According to BLYP, PdCrO2 (space group R-3m) has an isotropic modulus of rigidity of 63.8 GPa, an isotropic Young's modulus of 168 GPa, a Poisson coefficient ν in the isotropic approximation of 0.318, a c11 of 210 GPa, a c12 of 87.0 GPa and a c13 of 113 GPa.
Experimentally, CaGeO3 (Pnma) has a shear modulus of 109.5 GPa (ultrasonic interferometry with synchrotron X-rays). At the HSEsol level, CaGeO3 perovskite (space group Pnma, no. 62) shows an isotropic modulus of rigidity of 122 GPa, an isotropic Young's modulus of 309 GPa, a Poisson coefficient ν in the isotropic approximation of 0.260, a c11 of 363 GPa, a c12 of 138 GPa and a c13 of 125 GPa.
According to r2SCANh, cubic perovskite TlMnCl3 (space group Pm-3m) has an isotropic modulus of rigidity of 19.4 GPa, an isotropic Young's modulus of 49.9 GPa, a Poisson coefficient ν in the isotropic approximation of 0.288, a c11 of 68.4 GPa, a c12 of 24.7 GPa and a c13 of 24.7 GPa.
Experiment gives BeTe (F-43m) a C11 of 89 GPa (film, Raman frequencies of folded acoustic phonons). According to DFT-PBEsol, BeTe (space group F-43m, no. 216) has an isotropic modulus of rigidity of 40.9 GPa, an isotropic Young's modulus of 100 GPa, a Poisson coefficient ν in the isotropic approximation of 0.223, a c11 of 100 GPa, a c12 of 40.2 GPa and a c13 of 40.2 GPa.
At the rev-vdW-DF2 level, PrAlO3 (space group R-3c) shows an isotropic modulus of rigidity of 118 GPa, an isotropic Young's modulus of 294 GPa, a Poisson coefficient ν in the isotropic approximation of 0.249, a c11 of 352 GPa, a c12 of 132 GPa and a c13 of 95.1 GPa.
When NaI (Fm-3m) is measured, the shear modulus is 8.5 GPa (cubic, polycrystal, 293 K), the Young's modulus is 22 GPa, the Poisson's ratio is 0.274 (298.15 K), the C11 is 30.25 GPa (NaCl structure, single crystal, 298 K, adiabatic, ultrasonic) and the C12 is 9.12 GPa (single crystal, 300 K). At the vdW-DF2 level, NaI (space group Fm-3m, no. 225) shows an isotropic modulus of rigidity of 9.18 GPa, an isotropic Young's modulus of 23.2 GPa, a Poisson coefficient ν in the isotropic approximation of 0.265, a c11 of 31.7 GPa, a c12 of 8.8 GPa and a c13 of 8.8 GPa.
According to B3LYP, NH4Cl (space group P-43m, no. 215) has an isotropic modulus of rigidity of 10.5 GPa, an isotropic Young's modulus of 27.1 GPa, a Poisson coefficient ν in the isotropic approximation of 0.286, a c11 of 42.6 GPa, a c12 of 10.4 GPa and a c13 of 10.4 GPa.
When MgAl2O4 (Fd-3m) is measured, the shear modulus is 110 GPa (spinel, 298 K), the Young's modulus is 280 GPa (spinel, approximate, transparent ceramic), the Poisson's ratio is 0.26 (spinel, polycrystal), the C11 is 282.9 GPa (spinel, single crystal, 298 K, adiabatic, synthetic crystal, ultrasonic pulse-echo-overlap) and the C12 is 154 GPa (spinel, single crystal, 298 K, adiabatic). At the DFT-HSE06 level, normal spinel MgAl2O4 shows an isotropic modulus of rigidity of 107 GPa, an isotropic Young's modulus of 273 GPa, a Poisson coefficient ν in the isotropic approximation of 0.275, a c11 of 284 GPa, a c12 of 161 GPa and a c13 of 161 GPa.
When HgIn2Te4 (I-42m) is measured, the C11 is 43.1 GPa (defect stannite, single crystal, 77 K or room temperature, ultrasonic pulse superposition), the C12 is 25.4 GPa (defect stannite, single crystal, 77 K or room temperature, ultrasonic pulse superposition) and the C13 is 21.8 GPa (defect stannite, single crystal, 77 K or room temperature, ultrasonic pulse superposition). According to DFT-PBE, defect stannite HgIn2Te4 has an isotropic modulus of rigidity of 12.2 GPa, an isotropic Young's modulus of 30.9 GPa, a Poisson coefficient ν in the isotropic approximation of 0.263, a c11 of 33.2 GPa, a c12 of 20.5 GPa and a c13 of 14.8 GPa.
In the lab, InN (P63mc) shows a C12 of 104 GPa (298 K). In the lab, InN (P63mc) shows a C11 of 225 GPa (film, grazing-incidence inelastic x-ray scattering) and a C13 of 108 GPa (film, grazing-incidence inelastic x-ray scattering). At the optB86b-vdW level, InN shows an isotropic modulus of rigidity of 52.1 GPa, an isotropic Young's modulus of 138 GPa, a Poisson coefficient ν in the isotropic approximation of 0.322, a c11 of 205 GPa, a c12 of 101 GPa and a c13 of 83.2 GPa.
In the lab, Sc2O3 (Ia-3) shows a shear modulus of 90.5 GPa (on a polycrystal), a Young's modulus of 221 GPa and a Poisson's ratio of 0.288 (polycrystal, 99.8% dense, ultrasonic pulse-echo). At the BLYP level, cubic Sc2O3 (space group Ia-3, no. 206) shows an isotropic modulus of rigidity of 79.2 GPa, an isotropic Young's modulus of 204 GPa, a Poisson coefficient ν in the isotropic approximation of 0.288, a c11 of 259 GPa, a c12 of 110 GPa and a c13 of 110 GPa.
At the revPBE level, cubic ScF3 shows an isotropic modulus of rigidity of 39.6 GPa, an isotropic Young's modulus of 103 GPa, a Poisson coefficient ν in the isotropic approximation of 0.295, a c11 of 215 GPa, a c12 of 17.4 GPa and a c13 of 17.4 GPa.
According to revPBE+D3, NaSi3BO8 (space group P-1, no. 2) has an isotropic modulus of rigidity of 47.4 GPa, an isotropic Young's modulus of 116 GPa, a Poisson coefficient ν in the isotropic approximation of 0.229, a c11 of 214 GPa, a c12 of 10.8 GPa and a c13 of 47.0 GPa.
In the lab, Mg2Pb (Fm-3m) shows a shear modulus of 28.3 GPa, a Young's modulus of 68.2 GPa, a Poisson's ratio of 0.21, a C11 of 71.7 GPa and a C12 of 22.1 GPa. At the rVV10 level, antifluorite Mg2Pb shows an isotropic modulus of rigidity of 19.8 GPa, an isotropic Young's modulus of 49.7 GPa, a Poisson coefficient ν in the isotropic approximation of 0.251, a c11 of 53.7 GPa, a c12 of 23.1 GPa and a c13 of 23.1 GPa.
According to DFT-r2SCAN, Ba4Ru3O10 (space group Cmce) has an isotropic modulus of rigidity of 48.6 GPa, an isotropic Young's modulus of 127 GPa, a Poisson coefficient ν in the isotropic approximation of 0.305, a c11 of 185 GPa, a c12 of 77.0 GPa and a c13 of 68.3 GPa.
When BeO (P63mc) is measured, the shear modulus is 165 GPa (polycrystal, 293 K), the Young's modulus is 345 GPa, the Poisson's ratio is 0.201 (isotropic average of measured elastic constants), the C11 is 461 GPa (bromellite), the C12 is 125 GPa (from X-ray data) and the C13 is 88 GPa (bromellite). At the PBE0 level, wurtzite BeO (space group P63mc) shows an isotropic modulus of rigidity of 167 GPa, an isotropic Young's modulus of 402 GPa, a Poisson coefficient ν in the isotropic approximation of 0.206, a c11 of 464 GPa, a c12 of 128 GPa and a c13 of 91.5 GPa.
In the lab, Ni3Si (Pm-3m) shows a Young's modulus of 139.3 GPa. According to B3LYP, β1-Ni3Si has an isotropic modulus of rigidity of 89.0 GPa, an isotropic Young's modulus of 233 GPa, a Poisson coefficient ν in the isotropic approximation of 0.309, a c11 of 292 GPa, a c12 of 159 GPa and a c13 of 159 GPa.
At the revTPSS level, szomolnokite (FeSO4·H2O) (space group C2/c) shows an isotropic modulus of rigidity of 23.5 GPa, an isotropic Young's modulus of 59.9 GPa, a Poisson coefficient ν in the isotropic approximation of 0.276, a c11 of 121 GPa, a c12 of 55.0 GPa and a c13 of 29.3 GPa.
According to r2SCANh, rock-salt YSb has an isotropic modulus of rigidity of 41.9 GPa, an isotropic Young's modulus of 103 GPa, a Poisson coefficient ν in the isotropic approximation of 0.233, a c11 of 154 GPa, a c12 of 20.0 GPa and a c13 of 20.0 GPa.
Experimentally, CaZrO3 (Pnma) has a Young's modulus of 180 GPa (ceramic). According to rVV10, orthorhombic CaZrO3 (space group Pnma) has an isotropic modulus of rigidity of 86.9 GPa, an isotropic Young's modulus of 219 GPa, a Poisson coefficient ν in the isotropic approximation of 0.262, a c11 of 291 GPa, a c12 of 86.8 GPa and a c13 of 110 GPa.
Experimentally, Mn3Sn (P63/mmc) has a C13 of 18.1 GPa (hexagonal kagome, antiferromagnetic, single crystal, 300 K, resonant ultrasound spectroscopy). According to PBE+D3, Mn3Sn (space group P63/mmc, no. 194) has an isotropic modulus of rigidity of 60.5 GPa, an isotropic Young's modulus of 157 GPa, a Poisson coefficient ν in the isotropic approximation of 0.298, a c11 of 241 GPa, a c12 of 94.1 GPa and a c13 of 59.7 GPa.
As measured, LaRu4Sb12 (Im-3) has a C11 of 167.6 GPa (single crystal, 77 K, ultrasound). According to rVV10, filled skutterudite LaRu4Sb12 has an isotropic modulus of rigidity of 45.9 GPa, an isotropic Young's modulus of 117 GPa, a Poisson coefficient ν in the isotropic approximation of 0.276, a c11 of 174 GPa, a c12 of 44.1 GPa and a c13 of 44.1 GPa.